Crystal	Symmetry	System	Theory	Remark	Result	expt.
SrCa2As2	No. 164	-	r²SCAN	without LO-TO splitting	ω_max(Γ) 219 1/cm	-
Y2AgGa2	C2/m	-	r²SCAN	-	abs. cross section per particle volume (small sphere in water, 400–700 nm) 22 μm²/μm³; abs. cross section per particle volume (small sphere in water, 700–1350 nm) 6.2 μm²/μm³	-
SrPtGeO5	No. 15	-	r²SCAN	-	electron DOS mass mde 1.0 m0; electron effective density of states (Nc) at 300 K 2.7e+19 cm^-3; gap to the next-higher conduction band 0.53 eV; effective mass of a hole (m*h) 1.8 m0; valence band DOS mass 6.3 m0; NV (300 K) 3.9e+20 cm^-3	-
Ca4RhP	P4/mmm	-	r²SCAN	-	reflectivity at 450 nm 28 %; reflectivity at 550 nm 37 %; reflectivity at 633 nm 38 %; reflectivity at 650 nm 37 %	-
In2Al2AsBi3	No. 115	-	PBEsol	-	formation enthalpy 0.0 eV/atom	-
orthorhombic perovskite BaTiO3(010)/Sc2Se3(001) stack	-	-	r2SCAN+rVV10 with HSE06 band edges	-	ΔEv (BaTiO3 relative to Sc2Se3) -2.24 eV; ΔEc (BaTiO3 relative to Sc2Se3) 0.03 eV	-
In3Al3PSb5	No. 25	-	PET-MAD-S 1.6 (machine-learned potential)	doubtful: it relaxed to a cell whose proportions differ from the given one's by over 8%	compression modulus 52 GPa	-
MgZn4STe4	No. 82	-	r²SCAN	-	lowest optical phonon frequency at Γ (imaginary shown as negative) 64.77 1/cm	-
Ba2Pd3CuGa4	No. 115	-	r²SCAN	-	modulus of the copper nuclear quadrupole coupling e²Qq/h 19.1 MHz; position of the highest-frequency peak in the copper NQR spectrum 9.57 MHz	-
LaY2Pt4	Immm	-	r²SCAN	-	G 26.3 GPa; Young's modulus 73.3 GPa; Poisson ratio 0.39; density 11.6 g/cm3; bulk modulus 112 GPa; universal elastic anisotropy index 0.66	-
AgPtF4	I4/mcm	-	r²SCAN	-	avg. Bader vol. (Ag) 17.8 Å^3; avg. Bader vol. (Pt) 16.1 Å^3; avg. Bader vol. (F) 12.6 Å^3	-
NaI	No. 225	hole transport	r2SCAN+SOC	-	thermopower at 600 K for a doping level of 1e+18 cm⁻³ 707 μV K⁻¹; thermopower at 600 K for a doping level of 1e+19 cm⁻³ 509 μV K⁻¹; thermopower at 600 K for a doping level of 1e+20 cm⁻³ 314 μV K⁻¹; thermopower at 600 K for a doping level of 1e+21 cm⁻³ 142 μV K⁻¹	-
Li3Bi	Pm-3m	interstitial H	r2SCAN, against HSE06's band edges	-	acceptor charge transition level referenced to the VBM 1.13 eV; depth of the deepest CTL from the closest band edge 0.70 eV; E_f(H_i⁺, EF = E_VBM) 0.72 eV	-
Rb2VSe3	No. 12	-	r2SCAN+rVV10 shifted to the HSE06 gap	-	calculated absorption edge offset above Eg 0.16 eV; direct absorption onset at α = 10 μm⁻¹ 3.27 eV; coefficient of direct absorption for 589 nm light 0.00 per μm; photovoltaic efficiency limit of a 0.5 μm film from direct optical transitions 11.1 %	-
Ba2MgCu3As4	No. 115	V_Cu⁰ (4-fold site), 30-atom cell, from the pure elements	SevenNet-l3i5 (machine-learned potential)	-	formation energy E_f 0.3 eV	-
NbNiPd	No. 63	-	r²SCAN	-	unscreened free-electron (Drude) plasma energy 4.77 eV; lowest bare plasma energy over all polarisations 3.47 eV; lowest plasmon energy ħω_pl 11.20 eV; solar energy absorption of an opaque layer 40 %; visible light transmittance of a 10 nm film 16 %; spectral extent of optical hyperbolicity 0.00 eV	-
C2H9CoNO7P2	P-1	-	r2SCAN+U+rVV10	-	cell volume per atom 9 A^3/atom	volume 8.97 Å³/atom (293 K, diffraction)
Sb2Al3PAs4	No. 44	-	LAK	doubtful: it includes the strain energy of another functional's geometry	formation enthalpy -0.1 eV/atom	-
CdPbGeO4	No. 26	-	HSE06	doubtful	calculated band gap 0.3 eV	-
Co2Ti10CN4I3	No. 115	-	r²SCAN	the magnetic order is undecided	total magnetic moment per atom 0.1 Bohr magnetons per atom	-
TaC(100)/Cu2ZnSiS4(110) interface	-	-	r2SCAN+rVV10 with HSE06 band edges	this method failed a lab check: a barrier's change between two metals on one substrate	n-SBH 1.13 eV; p-SBH 1.57 eV	-
KDyS2	R-3m	interstitial S	r2SCAN+rVV10 with HSE06 band edges	-	unpaired-electron count n_unp at a net charge of +2 0.00; unpaired-electron count n_unp at a net charge of +1 1; unpaired-electron count n_unp at a net charge of 0 0.00; unpaired-electron count n_unp at a net charge of -2 0.00	-
GeNb2Te4	P21/c	-	r2SCAN+rVV10	-	formation enthalpy -0.6 eV/atom	-
W6AlGe	No. 200	-	r²SCAN	-	unscreened plasma frequency 5.27 eV; Fermi velocity vF (rms) 5.98 ×10⁵ m/s; λ × ρ0 11.2 ×10⁻¹⁶ Ω m²	-
Sc3Zr2S8	No. 12	-	r²SCAN	-	ε2^inter(3 eV) 9.1; ε2^inter(5 eV) 6.0	-
Pb3S2Se	No. 71	-	N12-SX	-	calculated band gap 1.0 eV	-
o-HoMnO3	-	-	r2SCAN+U	-	compression modulus 179 GPa	-
Ba3Y(BO3)3	R-3	-	r²SCAN	-	electron eff. mass (ab plane) 1.5 m0; electron effective mass me* along the c direction 1.3 m0	-
Nb5B6	No. 65	-	r²SCAN	-	average frequency weighted by the Nb partial VDOS 232 1/cm; average frequency weighted by the B partial VDOS 574 1/cm	-
NbRuRhGa	F-43m	-	HSE06	-	lowest optical phonon frequency at Γ (imaginary shown as negative) 123.9 1/cm	-
NaCaAlH6	F-43m	-	HSE06	-	calculated direct band gap 3.21 eV; calculated Eg (with SOC) 3.21 eV	-
RbCrSbCl6	No. 5	-	HSE06	-	calculated direct band gap 3.40 eV; calculated Eg (with SOC) 3.37 eV	-